PBEsol+DMFT gives Hf2Co (I4/mcm) an electronic heat capacity coefficient γ of 8.889 mJ/(mol K²).
PBEsol+DMFT predicts that Ni2In3 (P-3m1) has an electronic heat capacity coefficient γ of 4.600 mJ/(mol K²).
PBEsol+DMFT gives Y4PdAu2Zn (R-3m) (+2% strain along [11-20], no Poisson relaxation) an electronic heat capacity coefficient γ of 9.864 mJ/(mol K²).
PBEsol+DMFT gives VSn2PtS8 (P2/m) (-2.4% uniaxial deformation along [100]) an electronic heat capacity coefficient γ of 25.49 mJ/(mol K²).
PBEsol+DMFT predicts that the (110) surface of LaYRuPd (F-43m) (4.9 Å film) has an electronic heat capacity coefficient γ of 4.396 mJ/(mol K²).
PBEsol+DMFT gives α-CV2 (-2% uniaxial deformation along [100]) an electronic heat capacity coefficient γ of 4.191 mJ/(mol K²). Experimentally, unstrained VC0.5 (alloy, orthorhombic, Pbcn) has a Sommerfeld coefficient of 2.27 mJ/(mol K²).
PBEsol+DMFT gives TiReSi (P-62m) an electronic heat capacity coefficient γ of 1.677 mJ/(mol K²).
PBEsol+DMFT predicts that Ni3In (P63/mmc) (-2.4% uniaxial strain along [0001]) has an electronic heat capacity coefficient γ of 28.008 mJ/(mol K²). When Ni3In (P63/mmc) is measured, the Sommerfeld coefficient is 51.6 mJ/(mol K²) (with the phonons' share taken from Ni₃Sn, at a low temperature, from the heat capacity, on a sintered polycrystal).
PBEsol+DMFT gives Ni4TeSSe6 (Cm) an electronic heat capacity coefficient γ of 14.96 mJ/(mol K²).
PBEsol+DMFT predicts that the (001) surface plane of PdCuSn (I4/mmm) (13.5 Å thin film) has an electronic heat capacity coefficient γ of 3.633 mJ/(mol K²).
PBEsol+DMFT gives Sc2Ni2Zn (Immm) an electronic heat capacity coefficient γ of 8.040 mJ/(mol K²).
PBEsol+DMFT predicts that Pd3Ag (Pm-3m) has an electronic heat capacity coefficient γ of 12.276 mJ/(mol K²).
PBEsol+DMFT gives CoPd (R-3m) an electronic heat capacity coefficient γ of 42.40 mJ/(mol K²).
PBEsol+DMFT gives the (010) surface plane of Ti3C (Immm) (12.5 Å thin film) an electronic heat capacity coefficient γ of 10.124 mJ/(mol K²).
PBEsol+DMFT gives Ta2RuN3 (P-62m) an electronic heat capacity coefficient γ of 7.962 mJ/(mol K²).
PBEsol+DMFT gives Ba2CoNi3P8 (P-4m2) an electronic heat capacity coefficient γ of 21.83 mJ/(mol K²).
PBEsol+DMFT gives Hf5FeZn4 (P4/mmm) an electronic heat capacity coefficient γ of 22.39 mJ/(mol K²).
PBEsol+DMFT predicts that Mg3HfTi2Ag6 (Cmmm) (+1% uniaxial strain along [100]) has an electronic heat capacity coefficient γ of 40.36 mJ/(mol K²).
PBEsol+DMFT gives NiCu (R-3m) an electronic heat capacity coefficient γ of 13.498 mJ/(mol K²).
PBEsol+DMFT gives CoNiAl2 (Fm-3m) (constrained to the NiAgAl2 lattice) an electronic heat capacity coefficient γ of 17.476 mJ/(mol K²).
PBEsol+DMFT gives CrNiP (Pnma) (remark: not the ground state) an electronic heat capacity coefficient γ of 34.29 mJ/(mol K²).
PBEsol+DMFT gives ZrNbC2 (P-6m2) (at 5 GPa) an electronic heat capacity coefficient γ of 5.104 mJ/(mol K²).
PBEsol+DMFT predicts that B19 TiAu martensite has an electronic heat capacity coefficient γ of 14.822 mJ/(mol K²).
PBEsol+DMFT predicts that RhCu2 (Fd-3m) has an electronic heat capacity coefficient γ of 18.708 mJ/(mol K²).
PBEsol+DMFT predicts that the (100) surface plane of YFe2Ge2 (I4/mmm) (3.9 Å thin film) has an electronic heat capacity coefficient γ of 58.80 mJ/(mol K²).
PBEsol+DMFT predicts that the (110) surface plane of ordered Zr0.5Ti0.5Fe (P4/mmm) (8.5 Å thin film) has an electronic heat capacity coefficient γ of 8.266 mJ/(mol K²).
PBEsol+DMFT predicts that L12 TiCo3 (biaxial ε∥ = +1.5%, (001) plane) has an electronic heat capacity coefficient γ of 23.664 mJ/(mol K²).
PBEsol+DMFT gives Co8NiAg (P3m1) (biaxial ε∥ = +1%, (11-20) plane) an electronic heat capacity coefficient γ of 149.8 mJ/(mol K²).
PBEsol+DMFT predicts that Ti2FeIr2PdAl2 (P-4m2) (+1% biaxial strain in the (001) plane) has an electronic heat capacity coefficient γ of 23.128 mJ/(mol K²).
PBEsol+DMFT gives Cr2MoRu (R-3m) an electronic heat capacity coefficient γ of 20.476 mJ/(mol K²).
PBEsol+DMFT gives LuYRu2Si2 (P4mm) an electronic heat capacity coefficient γ of 8.556 mJ/(mol K²).
PBEsol+DMFT gives AuVTe2 (R-3m) (P = 15 GPa) an electronic heat capacity coefficient γ of 5.128 mJ/(mol K²).